Simulation summary

hexagonal Sb2Te [P-3m1], -0.8% uniaxial strain along [1-100] / r²SCAN+D3(BJ) / lattice constant a: 4.285 Å / lattice constant c: 17.84 Å / density: 6.486 g/cm³ / mean distance to the nearest neighbour: 2.972 Å / shortest distance from Te to its first shell of neighbours: 2.994 Å / longest distance from Te to its first shell of neighbours: 3.164 Å [experiment: unstrained Sb2Te (P-3m1): a = 4.25, c = 17.58 Å]
intermetallic Al$_4$PtNi [P2/m] / r2SCAN / lattice constant a: 3.932 Å / lattice constant b: 3.921 Å / lattice constant c: 5.818 Å / density: 7.112 g/cm³ / mean distance to the nearest neighbour: 2.594 Å / mean distance from Pt to its 12 nearest neighbours: 2.658 Å
Ge1 O4 Zr1 [I4$_1$/a] / optB86b-vdW / lattice constant a: 4.889 Å / lattice constant c: 10.604 Å [experiment: a = 4.866, c = 10.55 Å (X-ray diffraction)]
intermetallic LaAg$_2$Al$_2$ [I4/mmm] / r2SCAN / lattice constant a: 4.533 Å / lattice constant c: 10.47 Å / density: 6.308 g/cm³ / mean distance to the nearest neighbour: 2.769 Å / shortest distance from Al to its first shell of neighbours: 2.566 Å / longest distance from Al to its first shell of neighbours: 2.630 Å
C4 N3 Na1 [P$\bar{1}$] / r2SCAN / lattice constant a: 3.696 Å / lattice constant b: 7.665 Å / lattice constant c: 9.253 Å
B2 C1 S1 [I$\bar{4}$2d] / r2SCAN / lattice constant a: 4.148 Å / lattice constant c: 8.201 Å / density: 3.092 g/cm³ / mean distance to the nearest neighbour: 1.726 Å
intermetallic MnNi$_5$ [P$\bar{6}$2m] / r2SCAN / lattice constant a: 4.343 Å / lattice constant c: 4.038 Å / density: 8.771 g/cm³ / mean distance to the nearest neighbour: 2.470 Å / shortest distance between two atoms: 2.459 Å
intermetallic Co$_2$Al$_5$ [P6$_3$/mmc], substitutional Au impurity at the Al site (next to 6 Al and 6 Co), 1 in every 20 substituted / r2SCAN / lattice constant a: 7.645 Å / lattice constant c: 7.571 Å / mean distance from the doped site to its 12 nearest neighbours: 2.610 Å / change in volume per atom: 1.547 %
C5 Mo1 Si3 Ti1 [P3m1], substitutional Nb impurity at the Mo site, 1 in every 4 substituted / r2SCAN / lattice constant a: 3.146 Å / lattice constant c: 13.39 Å / mean distance from the doped site to its 4 nearest neighbours: 2.127 Å / change in volume per atom: 0.580 %
lithium lanthanum iron oxide LiLa$_2$FeO$_6$ [R$\bar{3}$], substitutional Cu impurity at the Fe site, 1 in every 4 substituted / r2SCAN (remark: not the ground state) / lattice constant a: 5.445 Å / lattice constant c: 13.09 Å / mean distance from the doped site to its 6 nearest neighbours: 1.854 Å / change in volume per atom: -0.109 %
manganese nickel germanide MnNiGe [Pnma] / PBEsol / lattice constant a: 5.869 Å / lattice constant b: 3.629 Å / lattice constant c: 7.000 Å / density: 8.298 g/cm³ / mean distance to the nearest neighbour: 2.360 Å / shortest distance between two atoms: 2.294 Å [experiment: a = 6.041, b = 3.717, c = 7.078 Å (100 K, synchrotron powder XRD, on the paper's own axes)]
lanthanum lutetium silver oxide La$_3$LuAg$_4$O$_4$ [I4mm] / r2SCAN / lattice constant a: 5.621 Å / lattice constant c: 15.43 Å / density: 7.405 g/cm³ / mean distance to the nearest neighbour: 2.475 Å